Computed values

At the PET-OMAD-S (machine-learned potential) level, TaTiWC3 (space group I4mm) shows an arithmetic mean of the Voigt and Reuss shear moduli of 159.3 GPa, a Hill Young's modulus E$_H$ of 405.9 GPa, an elastic tensor component C$_{11}$ of 517.8 GPa, an elastic tensor component C$_{12}$ of 257.8 GPa, an elastic tensor component C$_{13}$ of 137.3 GPa and an elastic tensor component C$_{33}$ of 590.3 GPa.
At the PET-MAD-S 1.6 (machine-learned potential) level, ScAlP$_2$ (space group P$\bar{4}$m2, #115) shows a lowest zone-center optical phonon frequency (negative if imaginary) of 113.8 cm^-1.
According to GFN1-xTB (tight binding), B1 lead selenide (+3.6% uniaxial strain along [001]) has a V/N of 26.9 Å³/atom. Measurements on unstrained PbSe (Fm-3m) find a volume of 28.67 Å³/atom (298 K, diffraction).
At the GGA-PBEsol level, B1 indium phosphide (remark: doubtful) shows an electrical resistivity at 300 K of 26.4 μΩ cm.
According to HSE, NaCuSe (space group F$\bar{4}$3m, #216) has a magnetic moment per atom of 0.00 μB per atom.
At the GGA-PBEsol level, white tin (tin) (at 1.5 GPa) shows a change in cell volume of -2.480 %.
At the GGA-PBE level, Cr3Si-type Nb$_3$Rh (remark: doubtful) shows a mean density of states in a window of roughly ±0.2 eV centred on E$_F$ of 0.790 states/eV per atom.
At the r2SCAN+rVV10 level, KLaS2 (space group R-3m) shows a density ρ of 3.51 g/cm^3 and an E$_{coh}$ of 5.03 eV/atom.
At the HSE level, chalcopyrite silver gallium sulfide shows a calculated minimum vertical gap between the valence and conduction bands of 2.25 eV. Measurements on it find a band gap of 2.56 eV.
At the GGA-PBE level, gamma-molybdenum monocarbide (space group P$\bar{6}$m2, #187) (-0.75% uniaxial strain along [11-20]) shows a mean density of states in a window of roughly ±0.2 eV centred on E$_F$ of 0.212 states/eV per atom, an average v$_F$ of 5.618 10⁵ m/s, an orientationally averaged unscreened plasma frequency of 4.160 eV, a bulk resistivity × MFP, directional mean of 16.69 10⁻¹⁶ Ω m², an E$_{strain}$ of 1.054 meV/atom and a uniaxial normal stress (compression negative) of -4.169 GPa.
According to r2SCAN+rVV10, Zn3In2S6 (space group P3m1) has a density ρ of 4.38 g/cm^3, a formation energy ΔE$_{cp}$ relative to the most competing phases of 79 meV/atom and an E$_{coh}$ of 3.43 eV/atom. Experiment gives Zn3In2S6 (hexagonal) a density of 4.23 g/cm³.
According to GGA-PBEsol, Au$_3$Cu$_3$Sn$_2$ (space group Amm2, #38) (+4.5% shear strain between [010] and [100]) has a calculated bandgap of 0.00 eV.
According to r²SCAN, GaSi$_3$P (space group R3m, #160) has a density ρ of 3.04 g/cm^3, a formation energy ΔE$_{cp}$ relative to the most competing phases of 20 meV/atom and an E$_{coh}$ of 4.24 eV/atom.
According to r2SCAN+rVV10, Co$_2$Se$_2$ICl (space group Pmm2, #25) has a solar absorption efficiency of a flat surface of 60 %, a quasi-static Q$_{LSPR}$ (−ε$_1$/ε$_2$) at 1064 nm of 0.00, a R at 1064 nm of 42 %, a visible light transmittance of a film 10 nm thick of 38 % and a reflectance contrast between polarisations at 1064 nm of 33 points.
According to r2SCAN+D4, mercuric oxide (space group C2/c, #15) has a magnetic moment per atom of 0.00 μB per atom.
According to Pollmann-Büttner model on r2SCAN+rVV10, with the ions' screening, Y$_2$CF$_2$ (space group P$\bar{3}$m1, #164) has a phonon-screened direct-exciton binding energy E$_b$ of 0.0313 eV and a direct exciton radius including ionic screening of 9.2 Å.
According to r2SCAN+U+rVV10, manganese(II) bromide (space group P$\bar{3}$m1, #164) has a density ρ of 4.42 g/cm^3. Measurements on MnBr2 (P-3m1) find a density of 4.385 g/cm³ (CdI2 type, 298 K, pycnometry in toluene).
At the r2SCAN+rVV10 with independent particles and HSE06's gap, at 589 nm level, zirconium nitride chloride (space group R$\bar{3}$m, #166) (gap: HSE06, wavelength: 589, thickness: 500) shows a sub-direct-gap refractive index n(589 nm) of 2.39 and a birefringence at 589 nm (if below the direct band gap) of 0.143.
At the r²SCAN level, CoNi$_4$Sn (space group F$\bar{4}$3m, #216) shows a density ρ of 9.27 g/cm^3, an E$_{coh}$ of 4.32 eV/atom and a density of states at the Fermi level of 0.979 per eV per atom.
According to r²SCAN, Ca$_2$Pd$_2$Be (space group Immm, #71) has a density ρ of 5.02 g/cm^3, a formation energy ΔE$_{cp}$ relative to the most competing phases of 6 meV/atom, an E$_{coh}$ of 3.81 eV/atom and a density of states at the Fermi level of 0.45 per eV per atom.
According to PBE0, beryllium metaphosphate (space group Fdd2, #43) has an E$_f$ of -2.44 eV/atom.
According to HSE, CaCdO$_2$ (space group P4/mmm, #123) has a calculated bandgap of 1.79 eV. Measurements on Cd0.5Ca0.5O (alloy, Fm-3m) find an optical gap of 2.83 eV.
At the phonons alone in PBEsol, at 300 K level, gamma2′-AuCd shows an electron λ$_{mfp}$(300 K) of 15.2 nm.
According to r2SCAN+U, FeRuBr$_3$Cl$_3$ (space group P3, #143) has a density ρ of 3.89 g/cm^3.
According to HSE, Be2GeSe4 (space group I-4) has a calculated bandgap of 1.83 eV.
According to r2SCAN+rVV10, Ta$_2$NbCl$_7$ (space group I4/mmm, #139) has an E$_f$ of -1.53 eV/atom.
At the optB86b-vdW+U level, a sheet of VOBr (+4% biaxial strain in its plane) shows a highest spin moment of any atom of 1.925 μ_B.
At the DFT-LDA level, a sheet of NbS2 (space group P63mc) (4 layers) shows a mean density of states in a window of roughly ±0.2 eV centred on E$_F$ of 0.567 states/eV per atom.
According to r²SCAN, Ni3O4 (space group C2/m) has a density ρ of 5.73 g/cm^3, an E$_{coh}$ of 4.58 eV/atom and a density of states at the Fermi level of 0.426 per eV per atom.
According to PET-OMat-S (machine-learned potential), CdZn$_2$Te$_3$ (space group I$\bar{4}$m2, #119) has a V/N of 31.7 Å³/atom.
According to r²SCAN, T′-Sm2CuO4 (space group I4/mmm) has a V/N of 13.1 Å³/atom.
At the GGA-PBE level, TiIrGa (space group Pnma, #62) shows a current spin polarization (I$_{maj}$ − I$_{min}$)/(I$_{maj}$ + I$_{min}$) of 0.0 %.